Simulation summary

formula & symmetry & system & lab value & theory & remark & result \\
\hline
sodium-doped SnS with a dopant concentration of 10^18.33 cm⁻³, grown at 360 °C and anion share 1 & - & - & - & VASP (PBEsol) & an upper limit & base-10 logarithm of the compensating charge per cubic centimeter 12 \\
LiScAsH & P6̄m2, no. 187 & - & - & GGA-PBE & - & average volume per atom 12.8 A^3/atom \\
ordered GaTe₀.₅Se₀.₅ & R3m, no. 160 & - & - & PBEsol+D3 & - & average volume per atom 26.4 A^3/atom \\
CaH₂ (calcium hydride) & Fm3̄m, no. 225 & - & - & r2SCANh & - & calculated E_gap 1.08 eV \\
rock-salt BaO & Fm3̄m, no. 225 & - & highest zone-centre phonon = 146 cm⁻¹ (infrared TO mode) & DFT-LDA & without LO-TO splitting & highest optical phonon frequency at Γ 107 1/cm \\
CsAu(IO₃)₄ & C2, no. 5 & - & - & r²SCAN & - & ρ 5.40 g/cc; formation energy with respect to competing phases 5 meV atom⁻¹; E_coh per atom 2.86 eV/atom \\
Ca13Mg8Te7O42 & R3 & - & - & HSE & - & calculated E_gap 5.01 eV \\
face-centered cubic Au & - & - & density = 19281 kg/m³ (hard drawn), a = 4.078 Å (fcc, 298 K) & GGA-PBEsol & - & ρ 19.27 g/cc; average distance from each atom to its closest neighbor 2.885 angstrom; cell parameter a 4.080 angstrom; avg. NN distance at the Au site (12 neighbors) 2.885 angstrom \\
NaTl2VS4 & I-42m & - & - & r²SCAN & - & net spin moment 0.00 μ_B/atom \\
Mg₂SnGeP₄ & I4̄, no. 82 & - & - & DFT-LDA & - & ρ 3.31 g/cc \\
CaSn₂F₆ (calcium tin fluoride) & Pnnm, no. 58 & - & CaSn2F6 (P-1): volume = 16.73 Å³/atom (diffraction) & GGA-PBE & - & average volume per atom 25.8 A^3/atom \\
GaI (gallium iodide) & Cmcm, no. 63 & - & - & r2SCAN+rVV10 & - & net spin moment 0.00 μ_B/atom \\
Nb₂CP & P6₃/mmc, no. 194 & - & - & r²SCAN & - & formation energy -0.92 eV/atom \\
rhombohedral Sb & R3̄m, no. 166 & uniaxial [11̄00] strain of +0.5% & - & r²SCAN & - & direction-averaged Drude plasma frequency 2.268 eV; ⟨ρλ⟩ (orientational average) 88.05 10⁻¹⁶ Ω m² \\
Sc₂GaN₃ (scandium gallium nitride) & Immm, no. 71 & - & - & GGA-PBEsol & - & modulus of rigidity (Hill average) 128.6 GPa; Hill Young's modulus E_H 321.2 GPa; Poisson's ratio (Voigt–Reuss–Hill average) 0.249; polycrystalline longitudinal sound velocity 8.563 km/s; transverse wave speed c_T in a polycrystalline solid 4.950 km/s \\
Hg2InSe3Br & P1 & - & - & r2SCAN+rVV10 & - & formation energy -0.47 eV/atom \\
KLiMg2H6 & P-31m & - & - & HSE & - & calculated E_gap 4.63 eV \\
ZnO & F-43m & at 12 GPa & ZnO (wurtzite, P63mc) at ambient pressure: electron mass = 0.27 m_e & GGA-PBE & - & average electron effective mass 0.15 mₑ \\
TiVCrB₂ (titanium vanadium chromium boride) & P4₂/mnm, no. 136 & - & - & r²SCAN & - & ρ 5.75 g/cc; formation energy with respect to competing phases 39 meV atom⁻¹; E_coh per atom 5.73 eV/atom; DOS at the Fermi level 0.31 per eV per atom \\
stishovite (SiO₂) & P4₂/mnm, no. 136 & at 8 GPa & SiO2 (P42/mnm) at ambient pressure: Young's modulus = 536.2 GPa (single crystal, Hill average of measured single-crystal constants); SiO2 (stishovite (rutile structure), P42/mnm) at ambient pressure: C12 = 211 GPa (298 K); SiO2 (stishovite, P42/mnm) at ambient pressure: shear modulus = 220 GPa, C11 = 466 GPa (Brillouin scattering) & GGA-PBEsol & - & hole effective mass (harmonic mean over directions) 1.197 mₑ; modulus of rigidity (Hill average) 220.1 GPa; Hill Young's modulus E_H 540.7 GPa; C11 465.3 GPa; C12 253.5 GPa \\
perovskite SrSnO₃ & Pnma, no. 62 & - & - & an optimally tuned hybrid (PBE-based, with a spin-orbit correction) & - & calculated E_g^dir − E_g (optimally tuned hybrid) 0.04 eV \\
ilmenite-type TlSbO₃ & R3̄, no. 148 & - & - & r2SCAN+rVV10 & - & ρ 7.21 g/cc; E_coh per atom 4.17 eV/atom \\
ordered Cd₃P₀.₅As₁.₅ & R3̄m, no. 166 & - & - & SevenNet-0 (machine-learned potential) & - & modulus of rigidity (Hill average) 13.74 GPa; Hill Young's modulus E_H 37.79 GPa; C11 65.30 GPa; C12 38.26 GPa; C13 42.89 GPa; C33 80.67 GPa \\
YCoAlSi (yttrium cobalt aluminum silicide) & Cmcm, no. 63 & - & - & GGA-PBEsol & - & net spin moment 0.00 μ_B/atom \\